Simulation summary

ordered Ga0.5Al0.5P (space group P3m1, no. 156); rev-vdW-DF2; mean atomic volume 20.6 A^3/atom
RuSe2 (space group Pnnm, no. 58); DFT (LDA); mean atomic volume 17.6 A^3/atom; vs experiment: RuSe2 (Pa-3): volume 17.41 Å³/atom (diffraction)
W2TaN3 (space group P-6m2, no. 187), ε_[0001] = -1%, uniaxial; CHGNet 0.3.0 (machine-learned potential); mean atomic volume 10.5 A^3/atom
Th3Ni2S2 (space group R-3m), no spin; DFT-r2SCAN; mean atomic volume 21.7 A^3/atom